DFT results

| Crystal | Symmetry | measured | Method | Volume [Å³ per atom] |
|---|---|---|---|---|
| SnSi2Ge3 | I-4m2, tetragonal | - | PET-OMAD-S (machine-learned potential) | 23.4 |
| P | Pm-3m, cubic | P (Cmce): volume = 19.03 Å³/atom (293 K, diffraction) | optB86b-vdW | 14.7 |
| YAl2AsSe6 | Pm, monoclinic | - | r²SCAN+rVV10 | 26.3 |
| Ti5Be2B4 (titanium beryllium boride) | Immm, orthorhombic | - | DFT-r2SCAN | 11.0 |
| TaVGe (tantalum vanadium germanide) | P3m1, trigonal | - | DFT-PBEsol | 16.0 |
| BeGeN2 | P-4m2 | - | DFT-HSE06 | 9.1 |
| zinc-blende CuCl | - | volume = 19.90 Å³/atom (diffraction) | DFT-PBEsol | 18.6 |
| Ru2NbSn intermetallic | Fm-3m, cubic | - | DFT-PBE | 16.3 |